Computed values

tin platinum sulfide (SnPtS4) (space group P-3m1), under 0.5 GPa; SevenNet-0+D3(BJ) (machine-learned potential); volume 19.5 Å³ per atom
Hf-Zr-Al compound HfZr2Al (space group P4/mmm); r2SCAN; volume 21.3 Å³ per atom
lithium iron oxide (Li3Fe2O5) (space group Cc); r2SCAN+U; volume 8.7 Å³ per atom
CH5NaO6P2 (space group P21/c); r2SCAN+rVV10; volume 10.0 Å³ per atom; vs observed: volume 10.54 Å³/atom (293 K, diffraction)
Ti-Ag-Au compound Ti2AgAu (space group P2/m), periodic 2/2 multilayer; PBEsol; volume 16.3 Å³ per atom
Zr3TeS5 (space group P31m); rev-vdW-DF2; volume 24.2 Å³ per atom
praseodymium cobalt silicide (PrCo2Si2) (space group I4/mmm); PBEsol; volume 14.7 Å³ per atom
barium lanthanum oxide (BaLaO) (space group P4/nmm); PBEsol; volume 36.6 Å³ per atom